Task: estimate the Eliashberg theory (on r2SCAN's linear response, with PBEsol's spin-orbit correction) result for Hf3SiC in Cmcm.
Answer: γ (r2SCAN, with SOC correction if any) 7.93 mJ/(mol K²), r2SCAN superconducting critical temperature from the anisotropic Eliashberg equations with any spin–orbit coupling (SOC) correction applied 0.4 K, r2SCAN electron-phonon coupling constant λ including any spin-orbit correction 0.41, superconducting critical temperature Tc (isotropic Migdal–Eliashberg, r2SCAN, with any spin–orbit coupling correction) 0.4 K, clean-limit λL (r2SCAN, SOC-corrected where applicable) 59 nm and intrinsic coherence length ξ0 (r²SCAN, SOC-corrected where applicable) 1083 nm

Q: What does r2SCAN+rVV10 give for La8Ir3PTe3 in R-3m?
A: The shortest La–Ir bond length is 2.90 Å, the shortest La–P bond length is 2.98 Å and the shortest La–Te bond length is 3.28 Å.

Task: estimate the r2SCAN+rVV10 result for AuZn(100)/SiB3(100) (remark: this method failed a lab check: work of separation).
Answer: ideal work of separation 2.82 J m-2

Q: What does PET-OMat-S (machine-learned potential) give for antiperovskite Sc3InN in Pm-3m?
A: The volume per atom is 18 Å^3/atom.
Experimentally, Sc3InN (Pm-3m) has a volume of 17.60 Å³/atom (diffraction).

Q: What does HSE give for a Mg-on-In substitution complexed with a Si-on-In substitution in cubic In2O3 (remark: shallow levels aren't counted)?
A: The minimum stable charge is 0 e.

Q: What does r2SCAN+U give for Co5V2O8(OH)4 in C2/m?
A: The electron occupation of the 3d subshell per cobalt atom is 7.2, the normalized first moment of the occupied Co 3d projected density of states about the VBM is -2.54 eV, the electron occupation of the 3d subshell per vanadium atom is 2.9, the normalized first moment of the occupied V 3d projected density of states about the VBM is -4.00 eV, the electron occupation of the 2p subshell per oxygen atom is 5.0 and the normalized first moment of the occupied O 2p projected density of states about the VBM is -3.54 eV.

Q: What does r²SCAN give for KSn2 in P63/mmc?
A: The C11 is 51.4 GPa, the C12 is 19.1 GPa, the C13 is 19.5 GPa, the C33 is 52.2 GPa and the C44 is 16.7 GPa.

Q: What does PET-OMAD-S (machine-learned potential) give for Ge2Si7C in R3m?
A: The formation enthalpy is 0.2 eV/atom.

Q: What does r²SCAN give for Hf3Nb3Sn2 in R32?
A: The Fermi-level DOS projected onto Hf 5d orbitals (per eV per Hf atom) is 1.27, the Fermi-level DOS projected onto Nb 4d orbitals (per eV per Nb atom) is 1.60, the Fermi-level DOS projected onto Sn 5s orbitals (per eV per Sn atom) is 0.030 and the Fermi-level DOS projected onto Sn 5p orbitals (per eV per Sn atom) is 0.28.

Q: What does r2SCAN with HSE06 band edges give for Eu on Sr's site in SrBe2N2 in I4/mcm (in the growth that favours it most)?
A: The energy of formation for net charge +1 with the electron chemical potential at the VBM is -1.47 eV and the energy of formation for net charge 0 with the electron chemical potential at the VBM is -0.02 eV.

Task: estimate the HSE result for defect chalcopyrite ZnGa2Se4 in I-4.
Answer: calculated Eg (direct) 2.49 eV, volumetric mass density 5.04 g/cm^3 and energy above the convex hull of competing phases -26 meV atom⁻¹
Measurements on it find a band gap of 2.2 eV (defect chalcopyrite, 298 K, approximate) and a density of 5.21 g/cm³ (defect chalcopyrite, structure type marked uncertain).

Q: What does r²SCAN give for SrAgIn in Imm2?
A: The lowest ω_opt(Γ) (< 0 if imaginary) is 53.47 cm⁻¹.

Task: estimate the r²SCAN result for SrTa2O6 in Pnma.
Answer: formation enthalpy -3.3 eV/atom

Q: What does r²SCAN give for MgZrInAl in Pmmm?
A: The mean imaginary part of the interband dielectric function from 800 to 2500 nm is 17.

Q: What does r2SCAN+rVV10 give for TaNiS5 in Cmcm (at 300 K) (remark: metallic, and in good metals electrons carry most of the heat; the lattice part leaves out scattering by electrons, so may be too high)?
A: The lattice thermal conductivity along the a axis within a single 100 nm grain is 15 W/(m·K), the b-axis κph within one 100 nm crystallite is 0.97 W/(m·K) and the single-grain lattice thermal conductivity κl (c axis, 100 nm grain) is 6.6 W/(m·K).

Task: estimate the r2SCAN+rVV10 result for amorphous Zr80La20 oxide (remark: a learned potential made the glass; this method failed its lab check; its conductivities tend to be low).
Answer: Allen-Feldman thermal conductivity at 300 K 0.932 W/(m·K) and Dth at 300 K 0.385 mm²/s

Q: What does r²SCAN give for RbEuPO4 in Pnma?
A: The zz component of the Rb electric-field-gradient tensor in its principal axis system is 2.80 ×10²¹ V/m², the EFG asymmetry parameter η at the Rb site is 0.18, the absolute value of the nuclear quadrupole coupling constant of rubidium is 9.05 MHz, the highest pure quadrupole resonance frequency of rubidium is 4.55 MHz, the zz component of the Eu electric-field-gradient tensor in its principal axis system is -12.0 ×10²¹ V/m² and the EFG asymmetry parameter η at the Eu site is 0.57.

Task: estimate the HSE result for BaAu2O4 in I41/a.
Answer: minimum vertical separation between the two lowest conduction bands near the CBM (HSE06, up to 5 eV) 0.35 eV

Q: What does r2SCAN+U give for Na3Mn3GeO8 in C2/m?
A: The m*_DOS (electrons) is 2.5 m₀, the effective density of states for electrons at T = 300 K is 1e+20 cm⁻³, the energy of the next same-spin conduction band above the lowest conduction band is 0.16 eV, the separation between the spin-up and spin-down conduction band minima is 0.05 eV, the mh* is 3.9 m₀ and the DOS effective mass m*_DOS (holes) is 5.6 m₀.

Q: What does r²SCAN give for amorphous Si86Mg14 oxynitride with 17% N (remark: a learned potential made the glass)?
A: The formation energy per atom (ΔEf) is -2.521 eV/atom.

Q: What does r2SCAN+rVV10 give for a vertical SnSe/WSi2N4 heterostructure of monolayers?
A: The E_bind is 19.1 meV Å⁻², the interlayer distance is 3.39 Å and the interface dipole potential step is 0.222 eV.

Q: What does r2SCAN+rVV10 with HSE06 band edges give for antisite S on the Hg sublattice in MgHg3S4 in P-43m (in the growth that favours it most)?
A: The energy of formation for net charge -2 with the electron chemical potential at the VBM is 4.34 eV.

Q: What does r2SCAN+rVV10 give for Ag2MgSiSe4 in I-42m?
A: The zz component of the Ag electric-field-gradient tensor in its principal axis system is -4.61 ×10²¹ V/m², the EFG asymmetry parameter η at the Ag site is 0.00, the zz component of the Mg electric-field-gradient tensor in its principal axis system is 1.30 ×10²¹ V/m², the EFG asymmetry parameter η at the Mg site is 0.00, the absolute value of the nuclear quadrupole coupling constant of magnesium is 6.27 MHz and the highest pure quadrupole resonance frequency of magnesium is 1.88 MHz.

Q: What does r2SCAN+rVV10 with dielectric-dependent hybrid r2SCAN band edges give for ZnSnAs2(100) grown on InGaAs2(001) [zincblende (100)], fit 3 (remark: not checked against measurements)?
A: The hole barrier from ZnSnAs2 into InGaAs2 is 0.05 eV and the electron barrier from InGaAs2 into ZnSnAs2 is 0.09 eV.

Task: estimate the r2SCAN+rVV10 result for a chemically disordered alloy of Nb0.75W0.25S2 in R3m (remark: The cell didn't keep the structure that is given, since the atoms of one kind of site moved 0.49 Å together, its atoms lie 0.40 Å (rms) from their sites and it was strained by 18%, so its values are those of a distorted form).
Answer: formation enthalpy -1.1 eV/atom

Q: What does r²SCAN give for LaRuZn11 in C2/m?
A: The ε2^inter(3 eV) is 16 and the ε2^inter(5 eV) is 7.5.

Task: estimate the r²SCAN result for Ni3Rh3Ir2 in C2/m.
Answer: modulus of elasticity in shear 130 GPa, elastic modulus (E) 336 GPa, Poisson ratio (ν) 0.29, volumetric mass density 14.1 g/cm^3, bulk modulus of elasticity 265 GPa and universal anisotropy factor AU 0.48

Task: estimate the r2SCAN+rVV10 result for Pm-3n Mo3Si(100) on I4/mmm MoSi2(001).
Answer: ideal work of separation 4.38 J m-2, closest atomic contact across the interface 2.52 Å and contact potential difference (CPD) -0.70 eV

Task: estimate the r2SCAN+U result for MnTi(BO3)2 in R-3 (remark: Some of its fitted couplings may be false, so none of these values can be relied on).
Answer: Weiss temperature θW -1.8 K

Q: What does r²SCAN give for Na3Np3SnS8 in R-3m?
A: The Fermi-level density of states g(EF) in the presence of SOC is 0.40 per eV per atom.

Task: estimate the r²SCAN result for AlNbO4 in P2/c (at 600 K).
Answer: a-axis lattice thermal conductivity 5.5 W/(m·K), lattice thermal conductivity along the b axis 3.5 W/(m·K) and c-axis phonon thermal conductivity kph 6.0 W/(m·K)

Q: What does r2SCAN+U+rVV10 give for RbCuCl3 in C2/c?
A: The max. atomic-sphere spin moment ms is 0.59 μ_B and the energy of the most stable non-altermagnetic spin configuration with respect to the most stable altermagnetic one is -6.7 meV per magnetic atom.